In the lab, CsAu (Pm-3m) shows an optical gap of 2.6 eV (optical absorption).
Task: estimate the G0W0 and the Wannier-Mott model, for the lowest exciton, which may be dark or indirect result for B2 caesium auride (on the r2SCAN structure) (remark: estimated for the indirect exciton, with the direct one at 3.03 eV, and with the binding by the Wannier–Mott model).
Answer: computed optical gap 2.37 eV